formula & space group & experiment & method & volume [Å³ per atom] \\
\hline
Ta3In2Se6 & R32 & - & DFT (PBEsol) & 22.9 \\
La2Ni3AlSn4 & P-4m2 & - & DFT (r2SCAN) & 21.0 \\
CaCuAl & Pbcm & - & DFT (r2SCAN) & 19.9 \\
TaNbO2N2 & C2/m & - & DFT (r2SCAN) & 13.5 \\
Cs3Sc8Zr3Se16 & R3m & - & DFT (PBEsol) & 24.8 \\
Ti2Rh9Ir & P4/mmm & - & DFT (r2SCAN) & 13.9 \\
A15 Nb3Si & Pm-3n & Nb3Si (Pm-3m): volume 18.79 Å³/atom (diffraction) & PET-OMat-S (machine-learned potential) & 16.8 \\
BaZnOS & Cmc21 & BaZnOS (Cmcm): volume 19.47 Å³/atom (240 K, diffraction) & DFT (PBEsol) & 21.0 \\